Formula  Space group  Case  Functional  Remark  Result  expt.
ScFe₄Si₂  P4₂/mnm, #136  neutral scandium monovacancy (V(Sc)), supercell size: 28 atoms  PBEsol  -  mean density of states in a window of roughly ±0.4 eV centred on EF 0.874 states/eV per atom; electron spin polarization in an energy window around EF -4.85 %; M_tot per cell 15.38 Bohr magnetons; maximum local spin moment 1.091 Bohr magnetons  -
Sr2LaFe3O9  P-3m1  -  TM  -  mean density of states in a window of roughly ±0.4 eV centred on EF 0.328 states/eV per atom; electron spin polarization in an energy window around EF -45.20 %; maximum local spin moment 2.896 Bohr magnetons  Sr2LaFe3O9 (P-3c1): ordered moment 2.53 μB (for Fe, 5 K, neutron powder diffraction)
NbAgCo4  F-43m  -  LDA  -  mean density of states in a window of roughly ±0.4 eV centred on EF 1.457 states/eV per atom; electron spin polarization in an energy window around EF -22.71 %; maximum local spin moment 0.329 Bohr magnetons  -
W₂Al  I4/mmm, #139  -  PBEsol  doubtful: the average over energy may be far from the value at the Fermi level itself, and can even change the other way  mean density of states in a window of roughly ±0.4 eV centred on EF 0.631 states/eV per atom  -
Pt6TeSe7  Cm  -  HSE06  -  mean density of states in a window of roughly ±0.4 eV centred on EF 0.265 states/eV per atom  -
BaCuSi  P2₁3, #198  neutral copper antisite on the silicon site (Cu(Si)), supercell size: 24 atoms  PBEsol  -  mean density of states in a window of roughly ±0.4 eV centred on EF 0.476 states/eV per atom  -
Ta₄NiAl  P4/mcc, #124  neutral helium interstitial (Heᵢ), supercell size: 24 atoms  PBEsol  -  mean density of states in a window of roughly ±0.4 eV centred on EF 0.717 states/eV per atom  -
Ca2Pt3NiSi4  P-4m2  -  TASK  -  mean density of states in a window of roughly ±0.4 eV centred on EF 0.410 states/eV per atom  -
SnGe₁₁  C222, #21  -  HSEsol  -  mean density of states in a window of roughly ±0.4 eV centred on EF 0.015 states/eV per atom  -
Ta₄RhCo  P4/mcc, #124  substitutional iron impurity at the cobalt site (Fe(Co)), 1 out of 4  HSE06  -  mean density of states in a window of roughly ±0.4 eV centred on EF 0.627 states/eV per atom  -
RhPd₁₂Ag₃  P4/mmm, #123  neutral silver monovacancy (V(Ag)) (site 2 of 2), supercell size: 32 atoms  r2SCAN  doubtful  mean density of states in a window of roughly ±0.4 eV centred on EF 0.990 states/eV per atom; M_tot per cell 9.923 Bohr magnetons  -
Sc₂RuAgC  P4/mmm, #123  substitutional gold impurity at the ruthenium site (Au(Ru)), 1 out of 6  PBEsol  -  mean density of states in a window of roughly ±0.4 eV centred on EF 0.485 states/eV per atom  -